DFT-r2SCAN predicts that ScHfTe2 (P63/mmc) has a net magnetic moment of 0.00 μB/atom. PBEsol+D3 gives a 2D sheet of indium(II) telluride (two layers, turned 180°, Te over In) a binding energy of the two layers of 0.320 J/m². rev-vdW-DF2 gives a 2D sheet of silver(I) nitrite (Imm2, #44) (2 layers) a cleavage energy of 0.36 J/m2. PET-MAD-S 1.6+D3(BJ) (machine-learned potential) gives a sheet of Ti2N2ClBr (Pmm2) (1 layer) a cleavage energy of 0.29 J/m2. an optimally tuned hybrid (PBE-based, with a spin-orbit correction) predicts that CsRbHgCl4 (Ama2) has a calculated excess of the least direct gap over the band gap, by the optimally tuned hybrid of 0.00 eV. DFT-r2SCAN predicts that manganese(II) metasilicate (Cc, #9) has a density of 3.13 g/cm³, an energy above competing phases of 67 meV/atom and a cohesive energy of 5.82 eV/atom. Measurements on MnSiO3 (rhodonite, P-1) find a density of 3.6 g/cm³. r²SCAN with independent particles and HSE06's gap, at 589 nm gives CdSnSeBr2 (Cmcm) (gap: HSE06, wavelength: 589, thickness: 500) a refractive index at 589 nm, if that lies below the direct gap of 2.55 and a birefringence at 589 nm, if that lies below the direct gap of 0.096. DFT-HSE06 gives F6 Hf1 Hg1 (P4_2/m, #84) a calculated least direct gap of 5.35 eV, a density of 7.80 g/cm³ and an energy above competing phases of 17 meV/atom. HSE06+D3 predicts that Bi2 S1 Te2 (R3m, #160) has a formation energy of -0.29 eV/atom. PET-OMAD-S (machine-learned potential) predicts that Hg1 Lu1 Sn1 (F-43m, #216) has a volume of 26.0 Å³/atom. DFT-PBE predicts that lithium iodide (Fm-3m, #225) (-1% uniaxial strain along [001]) has a calculated smallest direct gap of 4.059 eV. Experiment gives unstrained LiI (NaCl structure, Fm-3m) a band gap of 6.1 eV. r²SCAN+rVV10 predicts that Ni2FeCl7 (P1) (remark: the magnetic order is undecided) has a net magnetic moment of 0.10 μB/atom. DFT-PBEsol gives Ti2CGe MAX phase (P6_3/mmc, #194) (-0.75% uniaxial strain along [0001]) a calculated band gap of 0.00 eV. As measured, unstrained Ti2CGe (P63/mmc) has a band gap of 0 eV (a metal, no gap). WC predicts that 2H-germanium carbide (at 3 GPa) has a hole mass (harmonic mean over directions) of 0.462 m_e. DFT-r2SCAN predicts that Ba1 Be2 O8 P2 (C2/c, #15) has a density of 3.61 g/cm³, an energy above competing phases of -58 meV/atom and a cohesive energy of 5.94 eV/atom. In experiments on Ba1 Be2 O8 P2 (minjiangite, P6/mmm), the density is 3.49 g/cm³ (single crystal, calculated from X-ray cell). DFT-r2SCAN predicts that Hf1 K2 O3 (Cmcm, #63) has a calculated least direct gap of 4.20 eV. linear response in PBEsol gives H2 Hf2 Pd1 (I4/mmm, #139) an electron-phonon coupling λ of 0.85. DFT-r2SCAN gives Au1 Cd1 La1 (P-62m, #189) a density of 9.84 g/cm³, an energy above competing phases of -29 meV/atom, a cohesive energy of 3.54 eV/atom and a states at Fermi level of 0.82 per eV per atom. DFT-PBE predicts that La1 Mg1 Si2 (I4_1/amd, #141) has a volume of 21.6 Å³/atom. DFT-r2SCAN predicts that Al1 Bi1 O6 Te1 (P-31c, #163) (temperature: 300, carriers: holes, doping: 19) has a mobility of holes at 300 K by AMSET along the second-best axis of 20 cm²/(V s), a share of polar phonons in the pure crystal's scattering of holes at 300 K of 98 %, a rate at which polar phonons scatter holes in the pure crystal at 300 K of 106.4 per ps, a mobility with 10¹⁹ holes per cm³ at 300 K by AMSET of 43 cm²/(V s), a conductivity with 10¹⁹ holes per cm³ at 300 K by AMSET of 69 S/cm and a holes' deformation potential of 3.7 eV. DFT-PBEsol predicts that ordered AlSb0.25P0.75 (P-43m, #215) has a density of 2.983 g/cm³, a mean distance to the nearest neighbour of 2.424 Å, a lattice constant a of 5.642 Å, a mean distance from Sb to its 4 nearest neighbours of 2.575 Å and a mean distance from P to its 4 nearest neighbours of 2.402 Å. DFT-r2SCAN predicts that H2 Na1 Si1 (P-3m1, #164) has a net magnetic moment of 0.00 μB/atom. DFT-PBEsol gives Li2 Rh1 Sc1 Si2 (Pmn2_1, #31) a formation energy of -0.57 eV/atom. r²SCAN+U gives Be1 Mo2 O4 (Ima2, #46) a net magnetic moment of 0.00 μB/atom. PET-OMat-S+D3(BJ) (machine-learned potential) gives a 2D sheet of Janus SnSSe (4 layers) a cleavage energy of 0.36 J/m2. DFT (LDA) predicts that MgZnSe2 (P3m1) has a hole mass (harmonic mean over directions) of 0.335 m_e, a shear modulus (Hill average) of 20.48 GPa, a Young's modulus (Hill average) of 55.13 GPa, an elastic constant C11 of 89.02 GPa and an elastic constant C12 of 47.06 GPa. DFT-r2SCAN gives Cu3PdO4 (C2/c) a density of 6.69 g/cm³ and a cohesive energy of 4.12 eV/atom. DFT-r2SCAN gives CsLi2FeF6 (Immm) a volume of 14.5 Å³/atom. DFT-r2SCAN predicts that AgTeS (P2/m) has a calculated band gap of 0.00 eV. DFT-r2SCAN predicts that Al1 Ni2 O4 (Cmmm, #65) has a largest atomic moment of 1.24 μB, a magnetisation of 0.00 T, a size of the spin polarisation at Fermi level of 0.0 % and a lead of parallel spins over the best other order of -37.1 meV per magnetic atom. HSE06@PBE gives a neutral Se vacancy defect (v_Se) in a sheet of ordered GaSe0.5S0.5 (36-atom cell) (remark: doubtful) an electron affinity of 4.25 eV. r²SCAN+rVV10 predicts that Ba2 Mg1 O6 Te1 (Fm-3m, #225) has a calculated band gap of 2.96 eV.